Values from experiment

- BH6C6BrO2 (P-1, 32 atoms per cell, 108 K, diffraction): volume of the unit cell (experimental) 371.4 Å³, or 11.61 Å³ per atom
- MgTiO3 (ilmenite-type rhombohedral, R-3, hexagonal axes, 30 atoms per cell, powder XRD): volume of the unit cell (experimental) 307.5 Å³, or 10.25 Å³ per atom
- Y2Al9Co3 (Cmcm, Z = 4, diffraction): volume of the unit cell (experimental) 886.3 Å³, or 15.83 Å³ per atom
- Ta6Ni16Ge7 (Mg6Cu16Si7 type, Fm-3m, Z = 4): volume of the unit cell (experimental) 1500 Å³, or 12.93 Å³ per atom
- AlAs (zinc blende, F-43m, 8 atoms per cell): volume of the unit cell (experimental) 185.2 Å³, or 23.15 Å³ per atom
- LuAlSi (Cmcm, Z = 4, 295 K, XRD): volume of the unit cell (experimental) 223.2 Å³, or 18.60 Å³ per atom
- K5Hg7 (Pbcm, 48 atoms per cell, diffraction): volume of the unit cell (experimental) 1632 Å³, or 34.00 Å³ per atom
- CsSmGeSe4 (P212121, 28 atoms per cell, 298 K, diffraction): volume of the unit cell (experimental) 869 Å³, or 31.04 Å³ per atom
- BaDy2CuO5 (Pnma, 36 atoms per cell, diffraction): volume of the unit cell (experimental) 494.1 Å³, or 13.73 Å³ per atom
- N2TeSeSCl2 (Pbca, 56 atoms per cell, 150 K, diffraction): volume of the unit cell (experimental) 1319 Å³, or 23.55 Å³ per atom
- V2C (Mo2C type, P-3m1, Z = 1): volume of the unit cell (experimental) 33.41 Å³, or 11.14 Å³ per atom
- Be2PN3 (Cmc21, Z = 4, powder X-ray diffraction): volume of the unit cell (experimental) 188.6 Å³, or 7.86 Å³ per atom
- Cs (bcc, Im-3m, 2 atoms per cell): volume of the unit cell (experimental) 224.3 Å³, or 112.16 Å³ per atom
- CaF2 (fluorite, Fm-3m, 12 atoms per cell): volume of the unit cell (experimental) 163.5 Å³, or 13.62 Å³ per atom
- Ag2H6C4S2O7F6 (P-1, 54 atoms per cell, 173 K, diffraction): volume of the unit cell (experimental) 635.4 Å³, or 11.77 Å³ per atom
- YPO4 (xenotime, zircon type, I41/amd, 24 atoms per cell): volume of the unit cell (experimental) 283.1 Å³, or 11.79 Å³ per atom
- Yb2In13Pd6 (C2/m, Z = 2, diffraction): volume of the unit cell (experimental) 864.9 Å³, or 20.59 Å³ per atom
- GdNi4In (MgCu4Sn type, F-43m, 24 atoms per cell): volume of the unit cell (experimental) 351.7 Å³, or 14.66 Å³ per atom
- Ca0.5Zr2P3O12 (alloy, NASICON (NZP) type, R-3, hexagonal axes, 105 atoms per cell, powder): volume of the unit cell (experimental) 1529 Å³, or 14.56 Å³ per atom
- Hg3Te2Cl2 (I213, Z = 4): volume of the unit cell (experimental) 811.1 Å³, or 28.97 Å³ per atom
- BaSi2H6O8 (P21/c, Z = 4, diffraction): volume of the unit cell (experimental) 702.1 Å³, or 10.32 Å³ per atom
- Al2O3 (R-3c, hexagonal axes, 30 atoms per cell, diffraction): volume of the unit cell (experimental) 255 Å³, or 8.50 Å³ per atom
- Na3As (Na3As type, P63/mmc, 8 atoms per cell): volume of the unit cell (experimental) 201.4 Å³, or 25.17 Å³ per atom
- Eu2In4Au3 (P-62m, 36 atoms per cell, diffraction): volume of the unit cell (experimental) 874.3 Å³, or 24.29 Å³ per atom